When SrHfF6 [P21/c] is calculated with r2SCAN, the isochoric molar heat capacity at 50 K is 48.0 J/(mol K), the isochoric molar heat capacity at 100 K is 95.2 J/(mol K), the isochoric molar heat capacity at 200 K is 148.0 J/(mol K), the isochoric molar heat capacity at 298 K is 170.4 J/(mol K), the isochoric molar heat capacity at 600 K is 191.2 J/(mol K) and the isochoric molar heat capacity at 1000 K is 196.8 J/(mol K).

When unstrained MnB (Pnma) is measured, the Sommerfeld coefficient is 5.48 mJ/(mol K²). We ran PBEsol+DMFT on FeB-type MnB [Pnma] (-0.75% uniaxial strain along [010]) and found that its Sommerfeld coefficient γ is 17.520 mJ/(mol K²).

We ran r2SCAN on Cu5Zn [C2/m] and found that its energy above the ground-state hull is 12 meV atom⁻¹, its cohesive energy is 3.53 eV per atom, its density of states at the Fermi level is 0.27 per eV per atom, its bare Sommerfeld coefficient is 3.78 mJ/(mol K²) and its theoretical density is 9.01 g/cm^3.

When HfO2 (PbCl2 type, Pnma) is measured, the bulk modulus is 340 GPa. When HfO2 (phase not stated) is measured, the linear thermal expansion coefficient is 6.45 10⁻⁶/K (293 to 1973 K) and the heat capacity is 60.25 J/(mol K) (298.15 K). We ran first-order quasi-harmonic phonons in HSE06 (with r²SCAN's k-mesh correction) on anatase HfO2 and found that its coefficient of linear thermal expansion αL at room temperature, averaged over directions (HSE06 hybrid functional) is 1.9 ×10⁻⁶ K⁻¹, its average linear CTE (300–1000 K, HSE06) is 2.9 ×10⁻⁶ K⁻¹, its thermodynamic Grüneisen parameter at room temperature calculated with the HSE06 hybrid functional is 0.48, its HSE06 thermal pressure coefficient at room temperature is 1.07 MPa/K, its HSE06-calculated bulk modulus in the Reuss approximation at room temperature is 191.0 GPa and its constant-pressure heat capacity Cp at room temperature (HSE06) is 57.3 J/(mol K).

When a-Te38As32Ge30 is calculated with r²SCAN+rVV10 (remark: a learned potential made the glass), the vibrational entropy at 300 K is 5.14 k_B per atom and the zero-point vibrational energy is 24.0 meV atom⁻¹.

When VMnB2 [Amm2] is calculated with r2SCAN, the energy above the ground-state hull is 49 meV atom⁻¹, the cohesive energy is 5.71 eV per atom, the density of states at the Fermi level is 0.31 per eV per atom, the bare Sommerfeld coefficient is 2.96 mJ/(mol K²) and the theoretical density is 6.02 g/cm^3.

We ran r²SCAN+rVV10 on a-Si0.89Zr0.11ON0.67 (remark: a learned potential made the glass) and found that its vibrational entropy at 300 K is 1.52 k_B per atom and its zero-point vibrational energy is 104 meV atom⁻¹.

We ran r2SCAN on CaScRuO6 [P-31c] and found that its energy above the ground-state hull is 150 meV atom⁻¹, its cohesive energy is 5.42 eV per atom, its density of states at the Fermi level is 0.27 per eV per atom, its bare Sommerfeld coefficient is 5.76 mJ/(mol K²) and its theoretical density is 4.02 g/cm^3.

When BaAu5Ge2 [#71] is calculated with r2SCAN, the energy above the ground-state hull is 48 meV atom⁻¹, the cohesive energy is 3.70 eV per atom, the density of states at the Fermi level is 0.30 per eV per atom, the bare Sommerfeld coefficient is 5.68 mJ/(mol K²), the theoretical density is 12.27 g/cm^3 and the formation energy with SOC is -0.338 eV per atom.

When Hf2PtP2 [#194] is calculated with r2SCAN, the energy above the ground-state hull is 128 meV atom⁻¹, the cohesive energy is 6.22 eV per atom, the density of states at the Fermi level is 0.20 per eV per atom, the bare Sommerfeld coefficient is 2.35 mJ/(mol K²), the theoretical density is 11.84 g/cm^3 and the formation energy with SOC is -1.178 eV per atom.

When Ba2Mg12Zn7 [#174] is calculated with r2SCAN, the energy above the ground-state hull is 40 meV atom⁻¹, the cohesive energy is 1.77 eV per atom, the density of states at the Fermi level is 0.41 per eV per atom, the bare Sommerfeld coefficient is 20.2 mJ/(mol K²) and the theoretical density is 3.55 g/cm^3.

When CaLa4Ru2 [#11] is calculated with r2SCAN, the energy above the ground-state hull is 78 meV atom⁻¹, the cohesive energy is 4.54 eV per atom, the density of states at the Fermi level is 0.64 per eV per atom, the bare Sommerfeld coefficient is 10.64 mJ/(mol K²) and the theoretical density is 5.95 g/cm^3.

We ran r2SCAN on Ca3Au3Zn8 [#71] and found that its energy above the ground-state hull is 55 meV atom⁻¹, its cohesive energy is 2.43 eV per atom, its density of states at the Fermi level is 0.41 per eV per atom, its bare Sommerfeld coefficient is 13.7 mJ/(mol K²), its theoretical density is 7.83 g/cm^3 and its formation energy with SOC is -0.421 eV per atom.

When Rh3Ir [P63/mmc] is calculated with PBEsol+DMFT, the Sommerfeld coefficient γ is 15.068 mJ/(mol K²).

When HfMo3CN3 [Amm2] is calculated with PBEsol+DMFT, the Sommerfeld coefficient γ is 9.560 mJ/(mol K²).

We ran r2SCAN on ScRuAgIn [#216] and found that its energy above the ground-state hull is 96 meV atom⁻¹, its cohesive energy is 4.18 eV per atom, its density of states at the Fermi level is 0.58 per eV per atom, its bare Sommerfeld coefficient is 5.44 mJ/(mol K²) and its theoretical density is 8.69 g/cm^3.

We ran PBEsol+DMFT on Ti2TaAl3 [#65] and found that its Sommerfeld coefficient γ is 10.314 mJ/(mol K²).

We ran r2SCAN on AuAl2 with Pd on 1 of 7 Au sites and Pb on 4 of 14 Al sites (remark: it fails the test of stability) and found that its excess volume relative to the pure elements is 7.76 %, its formation enthalpy is -0.267 eV/atom and its energy with respect to the most stable combination of other phases is 0.15 eV/atom.

We ran r²SCAN+rVV10 on ordered W0.5Mo0.5Te0.5Se0.5S [#156] and found that its energy above the ground-state hull is 74 meV atom⁻¹, its cohesive energy is 4.94 eV per atom, its density of states at the Fermi level is 0.05 per eV per atom, its bare Sommerfeld coefficient is 0.36 mJ/(mol K²), its theoretical density is 7.46 g/cm^3 and its formation energy with SOC is -0.634 eV per atom.

When Ag4Br3F2 [C2/c] is calculated with r2SCAN, the energy above the ground-state hull is 38 meV atom⁻¹, the cohesive energy is 2.63 eV per atom, the density of states at the Fermi level is 0.36 per eV per atom, the bare Sommerfeld coefficient is 7.56 mJ/(mol K²) and the theoretical density is 5.80 g/cm^3.

In the lab, RuTe2 (Pa-3) at ambient pressure shows a heat capacity of 72.42 J/(mol K) (powder, 298.15 K, adiabatic calorimetry) and a standard entropy of 94.95 J/(mol K) (powder, 298.15 K, adiabatic calorimetry). We ran PBEsol on RuTe2 [#205] (at 3 GPa) and found that its softest optical mode frequency at q = 0 (negative if unstable) is 101.8 cm-1, its directionally averaged linear coefficient of thermal expansion (CTE) at room temperature is 6.158 ×10⁻⁶ K⁻¹, its Grüneisen γ(300 K) is 1.491, its constant-pressure heat capacity at room temperature is 71.04 J/(mol K) and its entropy (298.15 K) is 94.56 J/(mol K).

When ZnAlCr4S8 [#216] is calculated with r2SCAN, the isochoric molar heat capacity at 50 K is 43 J/(mol K), the isochoric molar heat capacity at 100 K is 146 J/(mol K), the isochoric molar heat capacity at 200 K is 265 J/(mol K), the isochoric molar heat capacity at 298 K is 307 J/(mol K), the isochoric molar heat capacity at 600 K is 337 J/(mol K) and the isochoric molar heat capacity at 1000 K is 344 J/(mol K).

When Zr2CuZn3 [#25] is calculated with r2SCAN, the energy above the ground-state hull is 49 meV atom⁻¹, the cohesive energy is 3.57 eV per atom, the density of states at the Fermi level is 0.71 per eV per atom, the bare Sommerfeld coefficient is 10.02 mJ/(mol K²) and the theoretical density is 7.36 g/cm^3.

We ran PBEsol+DMFT on the (100) surface of Fe3Ir [Pmmn] (8.0 Å film) and found that its Sommerfeld coefficient γ is 50.28 mJ/(mol K²).